Calculated properties

SrCu2O3 in Cmmm was studied in r²SCAN, where its density equals 5.51 g/cm^3, its ΔE vs. competing phases equals 4 meV per atom and its E_coh equals 4.56 eV atom⁻¹.
γ-TiAl was studied in linear response in PBEsol, where its electron-phonon coupling strength equals 0.42.
Within SevenNet-0 (machine-learned potential), RuNi3Si4 in Pm is found to have a V/N of 12.6 Å³/atom.
Within r²SCAN, ZrTiNb2S8 in C2/m is found to have a calculated E_gap of 0.00 eV.
Sn4AsF4Cl in Cm (+3% equibiaxial strain in (010)) was studied in HSE06@PBE, where its calculated E_gap equals 1.09 eV.
Within GGA-PBEsol, ZnHgTe2 in P-4m2 is found to have a density of 6.939 g/cm^3, a mean nearest-neighbour distance of 2.688 angstrom, an average nearest-neighbor distance around Zn (CN = 4) of 2.649 angstrom and an average nearest-neighbor distance around Hg (CN = 4) of 2.808 angstrom.
cubic BaZrO3 in Pm-3m was studied in HSE, where its ε_inf equals 4.25, its wavenumber of the lowest optical phonon at the Γ point equals 100 cm^-1, its highest phonon frequency at Γ with the non-analytical term correction equals 696 cm^-1 and its average frequency of the IR-active modes equals 120 cm^-1. Experimentally, BaZrO3 (Pm-3m) has an electronic permittivity of 4.
Within HSE06+D3(BJ), a nanosheet of BiSbSe3 (parallel-stacked bilayer with Se directly above non-interfacial Se) is found to have a calculated lowest direct bandgap of 0.743 eV.
Within GGA-PBE, RbCaBr3 in Pnma is found to have a density of 3.34 g/cm^3, a ΔE vs. competing phases of -20 meV per atom and an E_coh of 3.33 eV atom⁻¹.
Within GGA-PBE, CsSbCl6 in R-3 is found to have a density of 2.79 g/cm^3, a ΔE vs. competing phases of 14 meV per atom and an E_coh of 2.61 eV atom⁻¹.
rock-salt ScAs in Fm-3m (-2% equibiaxial strain in (001)) was studied in GGA-PBEsol, where its V/N equals 19.1 Å³/atom. Measurements on unstrained ScAs (Fm-3m) find a volume of 20.39 Å³/atom (diffraction).
Within GGA-PBEsol, rock-salt ZnO in Fm-3m is found to have a calculated lowest direct bandgap of 2.312 eV. As measured, ZnO (P63mc) has a band gap of 3.3 eV (298 K).
Within r²SCAN, Cs2KZrOF5 in I4mm is found to have a density of 4.19 g/cm^3, a ΔE vs. competing phases of -5 meV per atom and an E_coh of 4.90 eV atom⁻¹.
EuPb3 in Pm-3m was studied in r²SCAN+rVV10, where its bulk modulus equals 47 GPa.
Within r²SCAN, LiSiON in Iba2 is found to have a formation energy of -2.03 eV atom⁻¹.
Within DFT-LDA, NaTaN2 in R-3m (-2.4% biaxial strain in the (11-20) plane) is found to have a calculated E_gap of 1.03 eV.